rhombohedral cadmium dichloride (CdCl2) [R-3m, rhombohedral] by derived from perturbation theory for the dielectric response (r2SCAN) → in-plane birefringence Δn 0.000
Ag2HgI4 [I-4] by r2SCAN+rVV10 → mass density 6.03 g cm⁻³, energy relative to competing phases 5 meV/atom, cohesive energy 2.13 eV per atom; vs experimental value: density 6.02 g/cm³
inverse spinel dimagnesium titanate [Imma, orthorhombic] by r2SCAN → high-frequency dielectric constant ε∞ (r2SCAN) 3.87
cubic gold (Au) [Fm-3m, cubic] by r2SCAN → Debye temperature from elastic constants 128.9 K; vs experimental value: Debye temperature 165 K (fcc, 0 K, calorimetric)
hexagonal Al3BC [P6_3/mmc, hexagonal] by r2SCAN → mass density 2.85 g cm⁻³, cohesive energy 5.11 eV per atom
orthorhombic Pb2CaCl6 [Immm, orthorhombic] by r2SCAN+rVV10 → net magnetic moment μ 0.00 μB per atom
half-Heusler LiZnAs [F-43m] by HSE06 → calculated smallest direct gap 1.660 eV; vs experimental value: band gap 1.51 eV (300 K, optical absorption edge)
monoclinic BiAuSb [C2, monoclinic] by r2SCAN → average volume per atom 29.2 Å3/atom
Hf5Mn3Ir2 [R-3m] by r2SCAN → mass density 14.73 g cm⁻³, cohesive energy 6.07 eV per atom, electronic density of states at the Fermi level N(EF) 0.30 per eV per atom
trigonal ordered Ga0.5In0.5P [P3m1, trigonal] by PET-OMAD-S (machine-learned potential) → VRH shear modulus G 34.48 GPa, polycrystalline Young's modulus (Hill) 88.72 GPa, elastic tensor component C11 114.4 GPa, elastic tensor component C12 49.53 GPa, elastic tensor component C13 37.16 GPa, elastic tensor component C33 148.7 GPa
rhombohedral calcium carbodiimide (CaCN2) [R-3m, rhombohedral], 6 GPa by PBE → calculated smallest direct gap 4.250 eV
Pt [Fm-3m] by PBEsol → DOS within ~0.2 eV of EF 1.764 states/eV per atom, average band velocity magnitude at EF 4.378 10⁵ m/s, Drude plasma energy ħω_p averaged over directions 8.881 eV, orientation-averaged ρλ product 3.446 10⁻¹⁶ Ω m²; vs experimental value: plasma energy 5.1 eV